With r2SCAN with HSE06 band edges, we obtain for a C dopant on a N site (C_N) in calcium gallium nitride Ca6GaN5 (P63/mcm) (on the 6g position, fractional coordinates 0.7, 0, 0.25) a zero-phonon line (ZPL) for hole capture at q = -1 of 1.47 eV, a lattice reorganization energy λ (h⁺ capture, initial q = -1) of 0.45 eV, an average vibrational quantum for hole capture by a center of charge -1 of 56 meV, a lower bound to the Huang-Rhys S factor for hole capture at a centre in charge state -1 of 8.1, a classical barrier for nonradiative hole capture in charge state -1 of 0.56 eV and an E_em (radiative h⁺ capture, initial charge -1) of 1.01 eV. Calculations on a neutral missing S atom (v_S) in zirconium sulfide Zr9S2 (I41/amd) (sulfur chemical potential at its upper limit) with DFT (r2SCAN) yield an E_f of 4.9 eV. With PET-OMat-S (machine-learned potential), we obtain for intermetallic Pd4Ag3Sn2 (C2/m) a bulk elastic modulus of 117 GPa. Calculations on intermetallic ScTa6Sn6 (P6/mmm) with DFT (r2SCAN) yield a modulus of the tantalum nuclear quadrupole coupling e²Qq/h of 2583 MHz and a Ta NQR frequency ν_NQR (highest line) of 510 MHz. Calculations on CrW3O12 (P1) with r2SCAN + SOC yield an undoped conductivity σ divided by scattering time τ at 900 K of 7.6e-05 ×10¹⁸ per Ω m s. With DFT (r2SCAN), we obtain for the copper tin oxide Cu3Sn4O12 (Im-3) a Drude plasma frequency of 0.86 eV, a r.m.s. Fermi speed of 0.66 ×10⁵ m/s, a product of electrical resistivity ρ and carrier mean free path λ of 47.5 ×10⁻¹⁶ Ω m² and a current spin polarisation P of 100 %. Calculations on a Zn-on-Te antisite (Zn_Te) in magnesium zinc telluride Mg2ZnTe3 (Cc) (4a position with (x, y, z) = (0.38, 0.08, 0.14)) with r2SCAN+rVV10 with HSE06 band edges yield a trap level E_t − E_v (2+/1+) of 1.05 eV, a trap depth E_c − E_t (2+/1+) of 1.87 eV, a trap level E_t − E_v (1+/0) of 1.24 eV, a trap depth E_c − E_t (1+/0) of 1.69 eV, a trap level E_t − E_v (0/1-) of 2.05 eV and a trap depth E_c − E_t (0/1-) of 0.88 eV. Calculations on a Fe dopant on a P site (Fe_P) in PNF2 (Cmc21) with r2SCAN+rVV10, against HSE06's band edges yield a donor transition level below the conduction band minimum of 7.04 eV, an acceptor level position above E_v of 3.04 eV, a min(E_T − E_V, E_C − E_T) for the deepest defect level of 3.04 eV, a photon energy ħω_max at the maximum of the defect emission band of 3.80 eV and a classical barrier for nonradiative carrier capture of 4.43 eV. With DFT (r2SCAN), we obtain for intermetallic CaAu2Al2 (I4/mmm) a CIELAB lightness L* of 84, a redness (a*) of 7, a CIELAB b* (+ yellow, − blue) of 3 and a chroma (C*_ab) of 8. Calculations on AlAsSiSe (P3m1) (+1% uniaxial strain along [11-20]) with rVV10 yield a lowest zone-center optical phonon frequency (negative if imaginary) of 66.75 cm-1. With r2SCAN+rVV10, we obtain for CsPuH2Br8 (P-1) a modulus of the hydrogen nuclear quadrupole coupling e²Qq/h of 0.120 MHz and a H NQR frequency ν_NQR (highest line) of 0.091 MHz. Calculations on the (11-23) surface of LaIr3Si7 (R-3c) (ending in Si over 2 Si, from the bulk band edges) with DFT (r2SCAN) yield a surface electron affinity (EA) of 4.1 eV. Calculations on intermetallic Ti5Ir4Zn (P4/mmm) with DFT (r2SCAN) yield an imaginary dielectric function ε_2 (interband only) at 3 eV of 19 and an imaginary dielectric function ε_2 (interband only) at 5 eV of 14. With GW (G0W0 from r2SCAN), we obtain for thortveitite-type In2Ge2O7 a calculated electronic band gap of 4.5 eV. When it is measured, the band gap is 4.43 eV. With hybrid DFT (HSE06), we obtain for Rb3AsSe4 (Pnma) a calculated lowest direct bandgap of 2.31 eV and a calculated E_g (with SOC) of 2.30 eV. With r2SCAN+D3(BJ), we obtain for CN6O (Pnma) (under 4 GPa) a lattice parameter a of 5.130 Å, a lattice parameter b of 5.142 Å, a unit cell dimension c of 13.14 Å, a ρ_calc of 2.148 g/cm3, an average distance from each atom to its closest neighbor of 1.178 Å and a min. O–1NN distance of 1.216 Å. As measured, CN6O (Pnma) has a = 5.431, b = 5.797, c = 13.8 Å (150 K, diffraction, on the paper's own axes). With DFT (r2SCAN), we obtain for the potassium samarium iridium oxide K2Sm2IrO7 (R-3c) (calculated at 600 K) a 3rd-order/2nd-order force ratio in percent for thermal displacements with classical statistics of 23, a percentage of the inverse lifetime of heat-carrying phonons due to four-phonon collisions of 16 and a coherences' conductivity κ_C as a percentage of total lattice thermal conductivity of 26. Calculations on Ti3Cu3N (Fd-3m) with DFT (r2SCAN) (remark: metallic, and in good metals electrons carry most of the heat) yield a Pugh's ratio B/G of 2.15, a speed of longitudinal sound waves of 6.57 km s⁻¹, a transverse wave speed c_T of 3.52 km s⁻¹, an average acoustic velocity of 3.93 km s⁻¹, a Debye temperature (Θ_D) of 506 K and a minimum lattice thermal conductivity κ_min of 1.4 W/(m·K). Calculations on the rubidium lanthanum rhenium nitride Rb2LaReN4 (I-4) with DFT (r2SCAN) yield a conduction-band effective mass of 0.70 m_e. Calculations on the manganese niobium oxide Mn3Nb6O11 (P-3m1) with r2SCAN+U yield a bulk elastic modulus of 195 GPa. With DFT-PBEsol, we obtain for the (010) facet of ordered Mg0.5Cd0.5S (Pna21) (4.1-Å-thick slab) a surface electron affinity (EA) of 3.6 eV. With HSE06 + SOC, we obtain for Cd2SnGeP4 (I-4) a 900 K thermoelectric power (TEP) without doping of -481 μV/K. Calculations on hole transport in Zn(OH)F (Pnma) with r2SCAN + SOC yield a peak thermoelectric power factor per relaxation time at 300 K of 15 ×10¹⁰ W/(m K² s), a peak thermoelectric power factor per relaxation time at 600 K of 30 ×10¹⁰ W/(m K² s) and a peak thermoelectric power factor per relaxation time at 900 K of 40 ×10¹⁰ W/(m K² s). With DFT (r2SCAN), we obtain for the strontium scandium rhodium antimonide Sr2ScRh4Sb3 (P-4m2) a bulk elastic modulus of 104 GPa. Calculations on BiMgTeO6 (P-31c) with DFT (r2SCAN) yield a bulk elastic modulus of 139 GPa. Calculations on MgCdPd4Ga2 (P4/mmm) with vdW-DF2 yield a lowest zone-center optical phonon frequency (negative if imaginary) of 60.63 cm-1. With r2SCAN+U, we obtain for the niobium vanadium oxide NbVO4 (P21/c) a maximum spin moment within an atomic sphere of 1.46 μB and an energy change from the most favourable altermagnetic order to the most favourable competing order of -8.0 meV per magnetic atom. With DFT (r2SCAN), we obtain for the (01-11) surface of Dy2O3 (P-3m1) (ending in O over Dy, from the bulk band edges) (remark: 4f levels left out) a surface electron affinity (EA) of 1.0 eV. With DFT (r2SCAN), we obtain for SrLa4Mg5 (P4/mmm) a nearest-neighbour La–Mg distance of 3.44 Å and a nearest-neighbour Sr–Mg distance of 3.62 Å. Calculations on eta2-CuAl with DFT (r2SCAN) yield a Cu rms displacement from equilibrium along a, ⟨u_a²⟩^(1/2), at 298 K of 0.082 Å, an rms vibrational amplitude of Cu in the b direction at 298 K of 0.076 Å, a root-mean-square displacement of copper along the c axis at 298 K of 0.080 Å, an Al rms displacement from equilibrium along a, ⟨u_a²⟩^(1/2), at 298 K of 0.086 Å, an rms vibrational amplitude of Al in the b direction at 298 K of 0.081 Å and a root-mean-square displacement of aluminum along the c axis at 298 K of 0.086 Å. Calculations on intermetallic BaAgZnSn2 (I-4m2) with DFT (r2SCAN) yield a V_zz at the Zn nucleus of -2.23 ×10²¹ V/m², an electric field gradient asymmetry η at the zinc nucleus of 0.00, a modulus of the zinc nuclear quadrupole coupling e²Qq/h of 6.58 MHz, a Zn NQR frequency ν_NQR (highest line) of 1.97 MHz, a V_zz at the Sn nucleus of 8.76 ×10²¹ V/m² and an electric field gradient asymmetry η at the tin nucleus of 0.47. Calculations on La2Rh6GeB (Pmmn) with DFT (r2SCAN) yield an electronic density of states at the Fermi level N(E_F) of 0.54 per eV per atom.